{"compound": "Rh3InPb2", "space_group": "P6/mmm", "method": "r2SCAN+rVV10", "formation energy [eV/atom]": -0.2}
{"compound": "half-Heusler HfPtSn", "system": "in the TiPtSn lattice", "method": "PBE", "static dielectric constant": 19}
{"compound": "CrMn2O6", "space_group": "#12", "system": "double counting: following, kelvin: 600", "method": "PBEsol+DMFT at 600 K, paramagnetic", "paramagnet's gap by DMFT [eV]": 0.0, "paramagnet's largest lasting local moment along one axis by DMFT [μB]": 2.9, "largest instantaneous local moment along one axis by DMFT [μB]": 3.10}
{"compound": "KNa(NO2)2", "space_group": "P-1", "method": "PBEsol", "net magnetic moment [μB/atom]": 0.0}
{"compound": "CV2", "space_group": "#164", "method": "LDA (VWN)", "density of states within about 0.2 eV of the Fermi level [states/eV per atom]": 0.561, "mean Fermi velocity [10⁵ m/s]": 2.206}
{"compound": "Pb4SeTe3", "space_group": "P4/mmm", "system": "Sb substituting for Te (site 2 of 2), 8.33% Sb", "method": "r2SCAN0", "calculated widest gap near the Fermi level [eV]": 0.591, "calculated gap between filled and empty levels [eV]": 0.000}
{"compound": "Cl6GeMgRb2", "space_group": "#4", "method": "r2SCAN+rVV10", "formation energy [eV/atom]": -1.9}
{"compound": "ClNO4Si3", "space_group": "#8", "method": "HSE06", "calculated least direct gap [eV]": 7.05}
{"compound": "ZrSiSb", "space_group": "I4/mmm", "method": "r2SCAN", "volume [Å³/atom]": 20}
{"compound": "Ca2CuP3Zn2", "space_group": "#194", "method": "r2SCAN+rVV10", "net magnetic moment [μB/atom]": 0.0}
{"compound": "AuInLi2", "space_group": "#216", "method": "revTPSS", "density of states within about 0.2 eV of the Fermi level [states/eV per atom]": 0.299, "mean Fermi velocity [10⁵ m/s]": 10.82}
{"compound": "InLaLi2", "space_group": "#225", "method": "a learned potential, Reuss's bound at 300 K, on a structure that the potential relaxed and DFT didn't", "Reuss bulk modulus at 300 K by a learned potential [GPa]": 43.2}
{"compound": "tetragonal rutile stannic oxide", "system": "(001) in-plane biaxial strain of -1.5%", "method": "PBE", "hole mass (harmonic mean over directions) [m_e]": 1.246}
{"compound": "Ba3CrS5", "space_group": "#193", "method": "PBE", "volume [Å³/atom]": 25}
{"compound": "potassium pentafluoromanganate(III) (K2MnF5)", "space_group": "#12", "method": "r2SCAN+U+rVV10", "volume [Å³/atom]": 18}
{"compound": "AgBiTe2", "space_group": "Fdd2", "method": "r2SCAN+D4", "density [g/cm³]": 7.87, "energy above competing phases [meV/atom]": 68, "experiment": "AgBiTe2 (phase not stated): density = 8.14 g/cm³ (X-ray density)"}
{"compound": "As2Be2Mg", "space_group": "#164", "method": "HSE06+D3", "calculated least direct gap [eV]": 3.32, "density [g/cm³]": 4.25}
{"compound": "Cd2LuNbO6", "space_group": "#146", "method": "HSE06", "formation energy [eV/atom]": -2.3}
{"compound": "AgH2Pd2", "space_group": "#139", "method": "r2SCAN", "logarithmic mean energy of the phonons that couple in r2SCAN [meV]": 24.8, "London penetration depth without defects in r2SCAN [nm]": 54, "coherence length without defects in r2SCAN [nm]": 12, "spread of the superconducting gap over the Fermi surface in r2SCAN [%]": 64, "product of λ and the phonons' mean square energy in r2SCAN [meV²]": 1800}
{"compound": "Cs3F3Mo5S10", "space_group": "#2", "method": "r2SCAN+rVV10", "density [g/cm³]": 4.71, "energy above competing phases [meV/atom]": 41, "cohesive energy [eV/atom]": 4.63}
{"compound": "chalcopyrite copper aluminum sulfide", "space_group": "#122", "method": "HSEsol", "net magnetic moment [μB/atom]": 0.0}
{"compound": "C2HfSi", "space_group": "#160", "system": "(0001) in-plane biaxial strain of +2.4%", "method": "PBE", "remark": "doubtful", "mean electron effective mass [m_e]": 0.51}
{"compound": "C15 Fe2Sc", "method": "r2SCAN", "density [g/cm³]": 5.96, "energy above competing phases [meV/atom]": -76, "cohesive energy [eV/atom]": 4.62, "states at Fermi level [per eV per atom]": 0.63}
{"compound": "AlH2K", "space_group": "#63", "method": "HSE06", "net magnetic moment [μB/atom]": 0.0}
{"compound": "ordered Hf0.5Zr0.5N", "space_group": "#123", "method": "LAK", "remark": "doubtful: it includes the strain energy of another functional's geometry", "energy of mixing from ZrN and HfN in the Fm-3m structure [meV/atom]": 4.284}
{"compound": "rhombohedral aluminium carbide", "system": "uniaxially strained by +0.75% along [0001]", "method": "PET-OMat-S (machine-learned potential)", "energy relative to the unstrained cell [meV/atom]": 0.643, "uniaxial stress, positive in tension [GPa]": 2.444}
{"compound": "CsCl-type cobalt aluminide", "system": "+2.25% [110] uniaxial strain, lateral dimensions fixed", "method": "r2SCAN", "lowest optical phonon at the zone centre (negative if imaginary) [cm⁻¹]": 318.5}
{"compound": "zinc-blende boron nitride", "system": "uniaxially strained by -1% along [110]", "method": "GW (G0W0@PBE)", "calculated smallest direct gap [eV]": 10.89, "experiment": "BN (hexagonal (layered), P63/mmc): smallest direct gap = 6.42 eV (film, 300 K, photocurrent excitation spectroscopy)"}
{"compound": "Al4Pt", "space_group": "#139", "method": "PBEsol", "volume [Å³/atom]": 15}
{"compound": "selenium(IV) oxide (SeO2)", "space_group": "#26", "method": "r2SCAN", "density [g/cm³]": 4.16, "cohesive energy [eV/atom]": 3.43, "experiment": "SeO2 (selenolite, tetragonal, P42/mbc): density = 4.161 g/cm³ (299 K, X-ray diffraction)"}
{"compound": "AuSbSn8", "space_group": "#21", "system": "(001) in-plane biaxial strain of -2.4%", "method": "r2SCAN", "lattice constant a [Å]": 6.361, "lattice constant b [Å]": 12.23, "lattice constant c [Å]": 6.965, "density [g/cm³]": 7.772, "mean distance to the nearest neighbour [Å]": 2.927, "shortest distance from Au to its first shell of neighbours [Å]": 2.872}
{"compound": "BaMg2Sb2", "space_group": "#164", "method": "r2SCAN", "density [g/cm³]": 4.38, "energy above competing phases [meV/atom]": -112, "cohesive energy [eV/atom]": 3.08, "experiment": "density = 4.47 g/cm³ (Al2CaSi2 type, X-ray density)"}